compound; symmetry; system; method; result; experiment
Ba3AlF9; Pnma, #62; Y_{Ba} defect, Wyckoff position 4c at (0.17, 0.25, 0.54); HSE06; "transition level above valence band (+1/-1) 8.05 eV; transition level below conduction band (+1/-1) 0.90 eV; transition level above valence band (-1/-2) 8.50 eV; transition level below conduction band (-1/-2) 0.45 eV; transition level above valence band (-2/-3) 8.73 eV; transition level below conduction band (-2/-3) 0.22 eV"; -
Zn4Se3S; P-43m; S on Zn's site; DD-RSH-CAM; "zero phonon line (hole capture at charge -1) 2.08 eV; relaxation energy (hole capture at charge -1) 1.40 eV; emission peak if radiative (hole capture at charge -1) 0.68 eV; emission width at 300 K (hole capture at charge -1) 0.64 eV"; -
Cu12Sb4S13 tetrahedrite; -; -; PBEsol; net moment 0.00 μB/atom; -
RuPtNi4Si6; Pmm2, #25; -; HISS+SOC; calculated band gap 0.00 eV; -
Ca5Ni2As; I4/mcm, #140; -; r2SCAN; "colour CIELAB (L*) 69; colour CIELAB (a*) 0.00; colour CIELAB (b*) 3; colour CIELAB (C*) 3"; -
Rb2K3PuO6; C2/m, #12; -; r2SCAN; "hole mass (along b) 7.2 m_e; hole mass (at 8° from a) 7.5 m_e; hole mass (at 8° from the normal to the ab plane) 23 m_e"; -
Sc6WO12; R-3, #148; -; MACE-MPA-0 (machine-learned potential); volume 11.7 Å³/atom; volume 11.64 Å³/atom (diffraction)
olivine-type sodium tetrachlorozincate(110) slab; -; terminated by 2 Cl, with ZnCl beneath, from the bulk band edges; r2SCAN; surface electron affinity 3.00 eV; -
Al4CON2; I-42m, #121; -; r2SCAN; "refractive indices for light polarised (across c) 2.155; refractive indices for light polarised (along c) 2.140"; -
Sc2Co5P3; Cmc21; -; r2SCAN; "mean Bader charge (Sc) 1.55 e; mean Bader charge (Co) -0.06 e; mean Bader charge (P) -0.93 e"; -
MgMo2Ir3; P4/mmm; -; r2SCAN; "unscreened plasma energy of free electrons 6.40 eV; least unscreened plasma energy over polarisations 5.56 eV; lowest plasmon 13.41 eV; sunlight absorbed by an opaque piece 34 %; daylight through a 10 nm film 12 %; width of hyperbolic range 0.00 eV"; -
Pm-3m Sr3BiN(110) on F-43m InSb(110); -; -; r2SCAN+rVV10; "work of separation 0.67 J/m²; shortest distance across 2.13 Å; interface dipole -2.55 eV"; -
AgAuZnSiTe4; I-4, #82; -; AM05; "elastic constant C44 23.81 GPa; Poisson's ratio (Hill average) 0.356; longitudinal speed of sound in a polycrystal 3.406 km/s; transverse speed of sound in a polycrystal 1.609 km/s; elastic Debye temperature 173.6 K"; -
LaRuSn; Pnma, #62; -; r2SCAN; "mean Bader basin volume (La) 22.7 Å³; mean Bader basin volume (Ru) 23.1 Å³; mean Bader basin volume (Sn) 24.2 Å³"; -
Ba2LaAlS5; Cmc21, #36; T = 300 K; r2SCAN+rVV10; "lattice thermal conductivity (a) 3.9 W/(m K); lattice thermal conductivity (b) 1.2 W/(m K); lattice thermal conductivity (c) 1.6 W/(m K)"; -
Rb4NaMn3Br12; Im-3m, #229; -; r2SCAN+U+rVV10; "magnetisation 0.27 T; spin polarisation at Fermi level 100 %"; -